Simulation summary

[DFT-r2SCAN] Zr₂TiNb₃N₆ (No. 156), S at the N position (S_N) (site 3 of 6), 1 in 24: energy of substitution = 2.90 eV
[DFT-PBEsol] FeCo₂Al₄ (No. 139): lowest optical phonon frequency at Γ (imaginary shown as negative) = 104.7 cm-1
[r2SCAN+U] SmCrTeO6 (P-31c): bulk modulus = 158 GPa
[r2SCAN+rVV10 with HSE06 band edges] AlInN₂ (010) [wurtzite (10-10)] with a trigonal SiO₂ (101̄0) overlayer: valence-band edge of SiO₂ above that of AlInN₂ = -2.37 eV, conduction-band edge of SiO₂ above that of AlInN₂ = 2.98 eV
[r2SCAN with HSE06 band edges] anosovite-type Ta₃N₅, Ni at the Ta position (Ni_Ta), site 8f at 0 0.13 0.56 (remark: further charges may be stable): zero-phonon transition energy for hole capture by the q = -2 defect = 1.13 eV, relaxation energy for hole capture in charge state -2 = 0.49 eV, ⟨ħω⟩ (h⁺ capture, initial q = -2) = 54 meV, Huang–Rhys factor (lower bound) for hole capture in the -2 charge state = 9.0, classical barrier for nonradiative hole capture in charge state -2 = 0.21 eV, emission peak energy for radiative hole capture in charge state -2 = 0.64 eV
[DFT-r2SCAN] CaYSc₄O₈ (No. 31): formation enthalpy = -3.65 eV/atom
[r2SCANh] CdZnGe₂P₄ (No. 82): magnetization M = 0.00 Bohr magnetons per atom
[r2SCAN+U] Li₂ScTiO₄ (No. 44): energy above the hull (EAH) = 6 meV atom⁻¹, theoretical density = 3.67 g/cm³
[r2SCAN+rVV10] Li2PbPuBr8 (P-1): local magnetic moment on Pu = 4.04 Bohr magnetons
[LDA+U] beta-BaHfP₂O₈: ε_∞ (isotropic average) = 3.042, mean long-wavelength refractive index = 1.744, optical anisotropy Δn (n_e − n_o) = -0.002
[DFT-r2SCAN] Y₂Pt₃Al (No. 194): absorption cross section per unit volume of a small sphere in water from 400 to 700 nm = 16 μm²/μm³, absorption cross section per unit volume of a small sphere in water from 700 to 1350 nm = 4.5 μm²/μm³
[r2SCAN+rVV10 shifted to the HSE06 gap] C₁₂H₁₆Cl₂CuN₄O₈ (No. 2): long-wavelength refractive index = 1.69, ε_inf = 2.84, RI at 589 nm = 1.71, Δn(λ → ∞) = 0.217, optical anisotropy Δn (589 nm) = 0.235, Abbe number (ν_d) = 42
[DFT-r2SCAN] Zn₂SnO₄ (No. 91): frequency of the strongest Raman-active phonon = 658 cm-1, percentage of the total Raman spectral area in the strongest line = 58, Raman efficiency of the strongest peak = 170 ×10⁻⁹ per cm per sr, Raman efficiency (total) = 290 ×10⁻⁹ per cm per sr, average ion-clamped dielectric constant = 4.09; vs experiment: Zn2SnO4 (Fd-3m): electronic permittivity = 4.13 (film, optical reflectance)
[DFT-HSE06] TiZrSn2Sb2 (P4mm): formation enthalpy = -0.42 eV/atom
[r2SCAN+rVV10 with HSE06 band edges] CdInPSe (No. 160), C at the P position (C_P): (0/−) acceptor level above the valence band = 0.05 eV, (0/−) acceptor level below the conduction band = 1.31 eV
[r2SCAN and r2SCAN+rVV10] Cs₂ZnI₄ (No. 62): static k value = 8.2
[DFT-r2SCAN] Ba₃Y₂TcO₉ (No. 164): magnetization M = 0.07 Bohr magnetons per atom
[r2SCAN+rVV10] CsScGeSe₃ (No. 11): Sc quadrupolar coupling constant C_Q (absolute value) = 1.21 MHz, frequency of the uppermost Sc NQR line = 0.238 MHz, EFG V_zz (Ge) = -8.18 ×10²¹ V/m², asymmetry parameter of the electric field gradient at Ge = 0.33, Ge quadrupolar coupling constant C_Q (absolute value) = 38.8 MHz, frequency of the uppermost Ge NQR line = 6.40 MHz
[DFT-r2SCAN] Ba₈In₈O₁₉ (No. 8): shear modulus = 41.6 GPa, Young's modulus E = 109 GPa, Poisson ratio (ν) = 0.31, theoretical density = 6.34 g/cm³, bulk modulus of elasticity = 96.1 GPa, universal anisotropy = 0.23
[r2SCAN+rVV10] P63/mmc Ti3AlC2(0001) on P42/nmc ZrO2(001) (remark: this method failed a lab check: work of separation): separation work = 3.28 J/m²
[DFT-HSE06] RbYbO2 (R-3m), S substituting for O, 1 in 14: density of states within about 0.4 eV of the Fermi energy = 0.508 states/eV per atom
[DFT-r2SCAN] MgPt (No. 123): absorptive part of the interband relative permittivity at 0.5 eV = 36, absorptive part of the interband relative permittivity at 0.75 eV = 25, absorptive part of the interband relative permittivity at 1 eV = 21, absorptive part of the interband relative permittivity at 1.25 eV = 19, absorptive part of the interband relative permittivity at 1.5 eV = 19, absorptive part of the interband relative permittivity at 2 eV = 15
[DFT-r2SCAN] Sc3InN4 (Pmmm), +2.4% biaxial strain in the (010) plane: lattice parameter along the a axis = 3.302 angstrom, lattice constant b = 4.485 angstrom, unit-cell parameter c = 6.571 angstrom, theoretical density = 5.217 g/cm³, ⟨d_NN⟩ = 2.243 angstrom, distance from scandium to the closest atom in its first coordination shell = 2.243 angstrom
[r2SCAN+rVV10] ordered In₀.₂₅Al₀.₇₅Sb (No. 215): frequency of the highest phonon mode = 331 cm-1, frequency of the highest longitudinal optical (LO) mode at the Γ point = 331 cm-1, phonon band centre = 178 cm-1, T_D derived from the average phonon frequency = 342 K, largest phonon band gap = 90 cm-1, zero-point energy = 33.1 meV atom⁻¹